First-principles data

DFT (PBEsol) predicts that LaAgSb2 (P4/nmm) (at 4 GPa) has a lowest optical phonon at the zone centre (negative if imaginary) of 60.22 cm⁻¹, a mean linear thermal expansion coefficient at 300 K of 10.65 10⁻⁶/K, a mean Grüneisen parameter at 300 K of 1.633, a heat capacity at constant pressure at 300 K of 99.36 J/(mol K) and an entropy at 298.15 K of 167.92 J/(mol K). When LaAgSb2 (P4/nmm) at ambient pressure is measured, the linear thermal expansion coefficient is 15 10⁻⁶/K (single crystal, 300 K, capacitive dilatometry of Bud'ko et al.). PET-OMAD-S (machine-learned potential) predicts that half-Heusler magnesium silver antimonide (MgAgSb) (external pressure of 6 GPa) has a lowest optical phonon at the zone centre (negative if imaginary) of 159.3 cm⁻¹, a mean linear thermal expansion coefficient at 300 K of 13.65 10⁻⁶/K, a mean Grüneisen parameter at 300 K of 1.955, a heat capacity at constant pressure at 300 K of 72.78 J/(mol K) and an entropy at 298.15 K of 110.79 J/(mol K). Measurements on MgAgSb (F-43m) at ambient pressure find a linear thermal expansion coefficient of 21 10⁻⁶/K (300 to 693 K, high-temperature powder X-ray diffraction). PET-OMAD-S (machine-learned potential) gives hcp Re (P63/mmc) a lowest optical phonon at the zone centre (negative if imaginary) of 113.8 cm⁻¹, a mean linear thermal expansion coefficient at 300 K of 6.845 10⁻⁶/K, a thermal expansion coefficient across the c axis at 300 K of 4.380 10⁻⁶/K, a thermal expansion coefficient along the c axis at 300 K of 11.77 10⁻⁶/K, a mean Grüneisen parameter at 300 K of 2.473 and a heat capacity at constant pressure at 300 K of 24.47 J/(mol K). When it is measured, the linear thermal expansion coefficient is 6.6 10⁻⁶/K (hcp, average over directions), the linear thermal expansion coefficient is 6.8 10⁻⁶/K (hcp (A3), in the basal plane, 293 to 1273 K), the linear thermal expansion coefficient is 6.25 10⁻⁶/K (along c, 293 to 1200 K), the Grüneisen parameter is 2.44 and the heat capacity is 6.14 cal/(mol K) (hcp). DFT (PBEsol) gives CaF2 (Fm-3m) a lowest optical phonon at the zone centre (negative if imaginary) of 254.1 cm⁻¹, a mean linear thermal expansion coefficient at 300 K of 18.49 10⁻⁶/K, a mean Grüneisen parameter at 300 K of 1.786, a heat capacity at constant pressure at 300 K of 67.59 J/(mol K) and an entropy at 298.15 K of 69.18 J/(mol K). Experiment gives it a linear thermal expansion coefficient of 19.5 10⁻⁶/K (293 K), a Grüneisen parameter of 1.679 (fluorite, 295.5 K), a heat capacity of 67.03 J/(mol K) (fluorite, 298 K) and a standard entropy of 68.5 J/(mol K) (298 K). DFT (PBEsol) predicts that tetragonal ordered In0.75Al0.25Sb (P-4m2) has a lowest optical phonon at the zone centre (negative if imaginary) of 38.37 cm⁻¹, a mean linear thermal expansion coefficient at 300 K of 4.871 10⁻⁶/K, a mean Grüneisen parameter at 300 K of 0.555, a heat capacity at constant pressure at 300 K of 47.86 J/(mol K) and an entropy at 298.15 K of 83.20 J/(mol K). DFT (PBEsol) gives cubic Ga3Li (Pm-3m) a lowest optical phonon at the zone centre (negative if imaginary) of 97.19 cm⁻¹, a mean linear thermal expansion coefficient at 300 K of 29.09 10⁻⁶/K, a mean Grüneisen parameter at 300 K of 1.920, a heat capacity at constant pressure at 300 K of 99.88 J/(mol K) and an entropy at 298.15 K of 150.04 J/(mol K). PET-OMAD-S (machine-learned potential) gives ScAg2Al (Fm-3m) a lowest optical phonon at the zone centre (negative if imaginary) of 97.51 cm⁻¹, a mean linear thermal expansion coefficient at 300 K of 16.91 10⁻⁶/K, a mean Grüneisen parameter at 300 K of 2.159, a heat capacity at constant pressure at 300 K of 97.76 J/(mol K) and an entropy at 298.15 K of 150.36 J/(mol K). PET-OMAD-S (machine-learned potential) gives tetragonal Ga3NAs2 (I-4m2) a lowest optical phonon at the zone centre (negative if imaginary) of 65.96 cm⁻¹, a mean linear thermal expansion coefficient at 300 K of 8.754 10⁻⁶/K, a mean Grüneisen parameter at 300 K of 1.151, a heat capacity at constant pressure at 300 K of 135.12 J/(mol K) and an entropy at 298.15 K of 174.36 J/(mol K). DFT (PBEsol) gives antifluorite rubidium sulfide (Rb2S) a lowest optical phonon at the zone centre (negative if imaginary) of 82.32 cm⁻¹, a mean linear thermal expansion coefficient at 300 K of 28.01 10⁻⁶/K, a mean Grüneisen parameter at 300 K of 1.386, a heat capacity at constant pressure at 300 K of 75.78 J/(mol K) and an entropy at 298.15 K of 141.39 J/(mol K). Experimentally, it has a standard entropy of 134 J/(mol K) (cubic, 298 K). DFT (PBEsol) gives C54 TiSi2 (Fddd) a lowest optical phonon at the zone centre (negative if imaginary) of 189.8 cm⁻¹, a mean linear thermal expansion coefficient at 300 K of 8.894 10⁻⁶/K, a mean Grüneisen parameter at 300 K of 1.556, a heat capacity at constant pressure at 300 K of 65.55 J/(mol K) and an entropy at 298.15 K of 61.44 J/(mol K). When TiSi2 (Fddd) is measured, the linear thermal expansion coefficient is 12.5 10⁻⁶/K, the heat capacity is 65.49 J/(mol K) (298 K) and the standard entropy is 61.1 J/(mol K) (298.15 K). DFT (PBEsol) predicts that chalcopyrite cadmium germanium arsenide (CdGeAs2) has a lowest optical phonon at the zone centre (negative if imaginary) of 42.46 cm⁻¹, a mean linear thermal expansion coefficient at 300 K of 5.337 10⁻⁶/K, a mean Grüneisen parameter at 300 K of 0.622, a heat capacity at constant pressure at 300 K of 94.56 J/(mol K) and an entropy at 298.15 K of 150.40 J/(mol K). In experiments on it, the heat capacity is 96 J/(mol K) and the standard entropy is 153 J/(mol K) (298 K, integrated from measured Cp, low-temperature calorimetry). DFT (PBEsol) gives trigonal AlIn2N3 (P-3m1) a lowest optical phonon at the zone centre (negative if imaginary) of 113.7 cm⁻¹, a mean linear thermal expansion coefficient at 300 K of 10.46 10⁻⁶/K, a thermal expansion coefficient across the c axis at 300 K of 10.85 10⁻⁶/K, a thermal expansion coefficient along the c axis at 300 K of 9.698 10⁻⁶/K, a mean Grüneisen parameter at 300 K of 2.109 and a heat capacity at constant pressure at 300 K of 123.00 J/(mol K). DFT (PBEsol) gives trigonal Zn2CaP2 (P-3m1) a lowest optical phonon at the zone centre (negative if imaginary) of 92.59 cm⁻¹, a mean linear thermal expansion coefficient at 300 K of 12.81 10⁻⁶/K, a thermal expansion coefficient across the c axis at 300 K of 10.77 10⁻⁶/K, a thermal expansion coefficient along the c axis at 300 K of 16.89 10⁻⁶/K, a mean Grüneisen parameter at 300 K of 1.394 and a heat capacity at constant pressure at 300 K of 116.25 J/(mol K). DFT (PBEsol) predicts that tetragonal AlYGe (I41md) has a lowest optical phonon at the zone centre (negative if imaginary) of 55.22 cm⁻¹, a mean linear thermal expansion coefficient at 300 K of 12.35 10⁻⁶/K, a mean Grüneisen parameter at 300 K of 1.693, a heat capacity at constant pressure at 300 K of 70.20 J/(mol K) and an entropy at 298.15 K of 96.51 J/(mol K). DFT (PBEsol) gives WC-type molybdenum phosphide (MoP) (external pressure of 6 GPa) a lowest optical phonon at the zone centre (negative if imaginary) of 425.2 cm⁻¹, a mean linear thermal expansion coefficient at 300 K of 4.550 10⁻⁶/K, a thermal expansion coefficient across the c axis at 300 K of 4.507 10⁻⁶/K, a thermal expansion coefficient along the c axis at 300 K of 4.637 10⁻⁶/K, a mean Grüneisen parameter at 300 K of 1.405 and a heat capacity at constant pressure at 300 K of 42.14 J/(mol K). DFT (PBEsol) predicts that CrB-type calcium monosilicide (CaSi) has a lowest optical phonon at the zone centre (negative if imaginary) of 151.3 cm⁻¹, a mean linear thermal expansion coefficient at 300 K of 12.75 10⁻⁶/K, a mean Grüneisen parameter at 300 K of 1.302, a heat capacity at constant pressure at 300 K of 46.92 J/(mol K) and an entropy at 298.15 K of 56.14 J/(mol K). When CaSi (Cmcm) is measured, the heat capacity is 46.42 J/(mol K) (orthorhombic, 298.15 K) and the standard entropy is 45.2 J/(mol K) (orthorhombic, 298 K). PET-OMAD-S (machine-learned potential) predicts that rhombohedral ScNaS2 (R-3m) has a lowest optical phonon at the zone centre (negative if imaginary) of 141.0 cm⁻¹, a mean linear thermal expansion coefficient at 300 K of 16.52 10⁻⁶/K, a thermal expansion coefficient across the c axis at 300 K of 16.55 10⁻⁶/K, a thermal expansion coefficient along the c axis at 300 K of 16.47 10⁻⁶/K, a mean Grüneisen parameter at 300 K of 1.343 and a heat capacity at constant pressure at 300 K of 93.32 J/(mol K). DFT (PBEsol) gives 2H delafossite silver cobalt oxide (AgCoO2) a lowest optical phonon at the zone centre (negative if imaginary) of 41.92 cm⁻¹, a mean linear thermal expansion coefficient at 300 K of 6.726 10⁻⁶/K, a thermal expansion coefficient across the c axis at 300 K of 6.927 10⁻⁶/K, a thermal expansion coefficient along the c axis at 300 K of 6.324 10⁻⁶/K, a mean Grüneisen parameter at 300 K of 1.306 and a heat capacity at constant pressure at 300 K of 75.08 J/(mol K). PET-OMAD-S (machine-learned potential) predicts that trigonal Al3NP2 (P3m1) has a lowest optical phonon at the zone centre (negative if imaginary) of 86.27 cm⁻¹, a mean linear thermal expansion coefficient at 300 K of 6.528 10⁻⁶/K, a thermal expansion coefficient across the c axis at 300 K of 12.72 10⁻⁶/K, a thermal expansion coefficient along the c axis at 300 K of -5.853 10⁻⁶/K, a mean Grüneisen parameter at 300 K of 0.979 and a heat capacity at constant pressure at 300 K of 119.70 J/(mol K). DFT (PBEsol) predicts that rutile magnesium fluoride (MgF2) has a lowest optical phonon at the zone centre (negative if imaginary) of 84.16 cm⁻¹, a mean linear thermal expansion coefficient at 300 K of 9.827 10⁻⁶/K, a thermal expansion coefficient across the c axis at 300 K of 8.074 10⁻⁶/K, a thermal expansion coefficient along the c axis at 300 K of 13.33 10⁻⁶/K, a mean Grüneisen parameter at 300 K of 0.936 and a heat capacity at constant pressure at 300 K of 61.56 J/(mol K). Experimentally, it has a linear thermal expansion coefficient of 11 10⁻⁶/K (295 K, compiled room-temperature measurements), a linear thermal expansion coefficient of 9.4 10⁻⁶/K (rutile, in the basal plane, 298 K), a linear thermal expansion coefficient of 13.6 10⁻⁶/K (rutile, along c, 298 K), a Grüneisen parameter of 1.21 (298 K) and a heat capacity of 61.6 J/(mol K) (298 K). DFT (PBEsol) predicts that cubic AlAu2Hf (Fm-3m) has a lowest optical phonon at the zone centre (negative if imaginary) of 83.43 cm⁻¹, a mean linear thermal expansion coefficient at 300 K of 11.44 10⁻⁶/K, a mean Grüneisen parameter at 300 K of 2.367, a heat capacity at constant pressure at 300 K of 99.72 J/(mol K) and an entropy at 298.15 K of 189.04 J/(mol K). DFT (PBEsol) gives tetragonal Rh2CaP2 (I4/mmm) a lowest optical phonon at the zone centre (negative if imaginary) of 98.27 cm⁻¹, a mean linear thermal expansion coefficient at 300 K of 11.30 10⁻⁶/K, a mean Grüneisen parameter at 300 K of 2.059, a heat capacity at constant pressure at 300 K of 116.75 J/(mol K) and an entropy at 298.15 K of 136.25 J/(mol K). PET-OMAD-S (machine-learned potential) predicts that tetragonal InPt5P (P4/mmm) has a lowest optical phonon at the zone centre (negative if imaginary) of 58.89 cm⁻¹, a mean linear thermal expansion coefficient at 300 K of 9.591 10⁻⁶/K, a mean Grüneisen parameter at 300 K of 2.478, a heat capacity at constant pressure at 300 K of 169.68 J/(mol K) and an entropy at 298.15 K of 269.08 J/(mol K). DFT-LDA gives alpha-alane (aluminum hydride) (AlH3) (external pressure of 1.5 GPa) a lowest optical phonon at the zone centre (negative if imaginary) of 285.0 cm⁻¹, a mean linear thermal expansion coefficient at 300 K of 6.914 10⁻⁶/K, a thermal expansion coefficient across the c axis at 300 K of 8.332 10⁻⁶/K, a thermal expansion coefficient along the c axis at 300 K of 4.079 10⁻⁶/K, a mean Grüneisen parameter at 300 K of 0.466 and a heat capacity at constant pressure at 300 K of 38.956 J/(mol K). Measurements on AlH3 (R-3c) at ambient pressure find a heat capacity of 40 J/(mol K).